r2SCAN+rVV10, from the elastic constants run on wurtzite GaN finished: longitudinal sound velocity vl (polycrystalline average) = 7.57 km s⁻¹, shear-wave speed in the polycrystal = 4.30 km s⁻¹, Debye characteristic temperature from elastic data = 633 K; vs experiment: longitudinal speed of sound = 8 km/s (wurtzite), transverse speed of sound = 4.44 km/s (from the single-crystal elastic constants), Debye temperature = 653 K (single crystal, from elastic constants, average of measured single-crystal elastic constants)